DFT results

[HSE06] O6 Ta2 Zn1 (P4_2/mnm): formation energy = -2.64 eV per atom
[r²SCAN] Ag4Zn3 (I4/mmm): formation energy = -0.03 eV per atom
[LDA] Be1 Pd1 Si1 (P4/nmm): formation energy = -0.29 eV per atom
[AM05] CdPd2Ag (Fm-3m): formation energy = -0.27 eV per atom
[r2SCAN+rVV10] MgAu2S2 (P-1): formation energy = -0.67 eV per atom
[r²SCAN] CaPt4Tl (F-43m): formation energy = -0.66 eV per atom
[r²SCAN] Ga1 Li5 Ni4 O12 Ti2 (C2): formation energy = -2.16 eV per atom
[r²SCAN] O6 Ra3 Rh1 (C2/m): formation energy = -1.98 eV per atom
[optB88-vdW] Ca1 In1 Zn2 (Fm-3m) (remark: doubtful: it includes the strain energy of another functional's geometry): formation energy = -0.28 eV per atom
[r²SCAN] BaMg3Ga2 (Immm): formation energy = -0.31 eV per atom
[PBEsol] Ba3 Nb4 O15 Sr2 (P3m1): formation energy = -3.06 eV per atom
[PBEsol] Co1 Ru1 W1 (P6_3/mmc): formation energy = -0.04 eV per atom
[r²SCAN] Ag3 In2 Zn1 (C2/c): formation energy = -0.01 eV per atom
[r2SCAN+D3(BJ)] ordered ZrSe1.5Te0.5 (C2/m): formation energy = -1.44 eV per atom
[r2SCAN+U] Cu2 La1 O7 Ra2 Tl1 (Pmm2): formation energy = -2.04 eV per atom
[r²SCAN] Mn2Pd5Pt (Pbam): formation energy = -0.39 eV per atom
[r2SCAN+U] SrNiPdO4 (Imma): formation energy = -1.48 eV per atom
[r²SCAN] Cu2 In9 N6 O2 (I-4m2): formation energy = -0.25 eV per atom
[r²SCAN] half-Heusler LiInGe (F-43m): formation energy = -0.33 eV per atom
[PET-OMat-S (machine-learned potential)] TiAl3-type InPd3 (I4/mmm): formation energy = -0.46 eV per atom
[r²SCAN] Cu5 La4 Ni2 (P2/m): formation energy = -0.15 eV per atom
[r²SCAN] Ca3 N4 Pu1 (C2/m): formation energy = -1.27 eV per atom
[r²SCAN] Al4 Ca5 (C2/m): formation energy = -0.21 eV per atom
[B3LYP] Tl6SI4 (P4/mnc) (remark: it relaxed far from the starting structure): formation energy = -0.76 eV per atom; vs lab value: formation enthalpy -595 kJ/mol (at 298 K, by electromotive force measurements)
[revPBE+D3] B6 Br1 K3 O10 (R3m): formation energy = -2.31 eV per atom
[r²SCAN] Fe5N (P2/m): formation energy = -0.05 eV per atom
[HSE06+D3] Ag1 As3 Si2 (Cmc2_1): formation energy = 0.00 eV per atom
[SevenNet-0 (machine-learned potential)] Au1 Si2 (I4/mmm) (remark: doubtful: it relaxed to a cell whose proportions differ from the given one's by over 8%): formation energy = 0.35 eV per atom
[revTPSS] B10 Ni19 Y3 (C2/m): formation energy = -0.46 eV per atom
[r2SCANh] Cr2 Cu1 O4 (I4_1/amd): formation energy = -2.02 eV per atom; vs lab value: formation enthalpy -1293 kJ/mol (298 K)
[HSE06, corrected for spin-orbit coupling] Li2WO3(TeO3) (P21/c): formation energy = -1.86 eV per atom
[r²SCAN] Ba2 Ir4 Mg1 Si4 (Cmcm): formation energy = -0.87 eV per atom